Benchmark for rock-salt PbTe (Fm-3m)

Direct gap: calculated: HISS, on the r²SCAN+rVV10 structure 1.26 eV; GW (G0W0@r²SCAN) 1.24 eV; GW (G0W0@PBEsol) 0.97 eV; PBE0 1.62 eV; GW (G0W0@LDA) 1.01 eV; hybrid DFT (HSE06) 1.15 eV; DFT (r2SCAN) 1.09 eV; BEEF-vdW 0.95 eV; QSGW with the vertex, on the r²SCAN+rVV10 structure 1.21 eV; OFR2 0.91 eV; B3LYP, on the r²SCAN+rVV10 structure 1.60 eV; DFT (PBEsol) 0.65 eV; mTASK, on the r²SCAN+rVV10 structure 1.78 eV; mBJ 1.09 eV | measured: 0.32 eV (smallest direct gap, rocksalt, 300 K, direct)
Band gap: calculated: G0W0@HSE06, on the r²SCAN+rVV10 structure 1.29 eV; DFT (PBEsol) 0.65 eV; DD-RSH-CAM 1.04 eV; mBJ 1.09 eV; PBE0@PBE 1.59 eV; GW (G0W0@LDA) 1.01 eV; DFT (r2SCAN) 1.09 eV; WC+SOC 0.22 eV; SG4 0.60 eV; GW (G0W0@PBEsol) 0.97 eV; GW (G0W0@r²SCAN) 1.24 eV; r²SCAN, corrected for spin-orbit coupling 0.15 eV; hybrid DFT (HSE06) 1.15 eV; PBEsol+SOC 0.22 eV | measured: 0.31 eV (direct); 0.3 eV (298 K)
Poisson's ratio: calculated: PBE0 0.24; HSEsol 0.241; DFT (LDA) 0.248; LAK 0.242; RPBE 0.233; AM05 0.24; DFT (PBEsol) 0.247; hybrid DFT (HSE06) 0.237; PET-MAD-S 1.6 (machine-learned potential) 0.278; DFT (r2SCAN) 0.244; PBE+D3 0.242; PET-OMAD-S (machine-learned potential) 0.285; DFT (PBE) 0.242; B3LYP 0.234 | measured: 0.256 (isotropic average of measured elastic constants); 0.26
Melting point: calculated: DFT (PBEsol) 1141 K; DFT (r2SCAN) 1233 K | measured: 924 °C, or 1197 K (rock salt); 917 °C, or 1190 K (maximum melting point); 930 °C, or 1203 K (cubic); 925 °C, or 1198 K (congruent)
Grüneisen parameter at 300 K: calculated: PET-OMAD-S (machine-learned potential) 2.507; DFT (PBE) 2.592; r²SCAN, quasi-harmonic to first order 2.67; DFT (PBEsol) 2.062; r²SCAN+rVV10 2.22; DFT (LDA) 1.909 | measured: 2.03 (rocksalt, temperature-independent value, diffraction)
C44: calculated: vdW-DF-cx 13.9 GPa; DFT (LDA) 16.03 GPa; hybrid DFT (HSE06) 15.8 GPa; PET-MAD-S 1.6 (machine-learned potential) 9.83 GPa; PBE0 15.8 GPa; DFT (PBE) 14.2 GPa; r²SCANh 15.9 GPa; AM05 14.9 GPa; MACE-MPA-0 (machine-learned potential) 12.61 GPa; PET-OMat-S (machine-learned potential) 9.57 GPa; DFT (PBEsol) 14.91 GPa; DFT (r2SCAN) 15.48 GPa; revPBE 13.8 GPa; PBE+D3 14.1 GPa | measured: 13.43 GPa (altaite, 298 K); 13.22 GPa (rock salt, 300 K)
Formation energy: calculated: revPBE -0.449 eV/atom; r²SCAN+rVV10 -0.489 eV/atom; BLYP -0.461 eV/atom; optB88-vdW -0.447 eV/atom; DFT (PBE) -0.406 eV/atom; PBE+D3 -0.38 eV/atom; hybrid DFT (HSE06) -0.469 eV/atom; PBE0 -0.485 eV/atom; RPBE -0.432 eV/atom; BEEF-vdW -0.421 eV/atom; DFT (LDA) -0.371 eV/atom; HSE06+D3 -0.438 eV/atom; DFT (r2SCAN) -0.504 eV/atom; r²SCAN, corrected for spin-orbit coupling -0.406 eV/atom | measured: -16.4 kcal/mol, or -0.356 eV/atom (formation enthalpy, 298 K); -70.7 kJ/mol, or -0.366 eV/atom (formation enthalpy, 298 K); -70.71 kJ/mol, or -0.3664 eV/atom (formation enthalpy)
Young's modulus: calculated: PET-OMat-S (machine-learned potential) 45.8 GPa; optB86b-vdW 64.3 GPa; LAK 56.1 GPa; DFT (PBE) 59.89 GPa; B3LYP 57.7 GPa; DFT (PBEsol) 68.18 GPa; MACE-MPA-0 (machine-learned potential) 51.97 GPa; BEEF-vdW 55.8 GPa; SCAN 65.5 GPa; PBE0 66.6 GPa; hybrid DFT (HSE06) 66.5 GPa; RPBE 54.1 GPa; AM05 65.4 GPa; DFT (r2SCAN) 65.25 GPa | measured: 56 GPa (cubic, 293 K, polycrystal average from single-crystal data)
Hole mobility at 300 K: calculated: AMSET without the carriers' screening of phonons (r²SCAN's bands fitted to HSE06's, with spin-orbit coupling) 854 cm²/(V s) | measured: 840 cm²/(V s) (300 K, p-type)
Entropy at 300 K: calculated: DFT (LDA) 106.6 J/(K mol PbTe); DFT (PBEsol) 109 J/(K mol PbTe); DFT (PBE) 112.9 J/(K mol PbTe); PET-OMAD-S (machine-learned potential) 111 J/(K mol PbTe) | measured: 110 J/(mol K) (standard entropy, 298.15 K, evaluated compilation); 27.6 cal/(mol K) (standard entropy, single crystal, 298 K)